Computed values

At the self-consistent phonons (a learned potential corrected by PBEsol, on DFT's structure as the potential relaxed it when warm) level, SmN (Fm-3m) shows an average atomic volume at 300 K calculated within SCPH on a PBEsol-corrected potential of 15.90 A^3/atom and an anharmonicity measure σ^A at 300 K (SCPH, structure relaxed with a PBEsol-corrected MLIP) of 0.22. In the lab, it shows a volume of 15.89 Å³/atom (diffraction).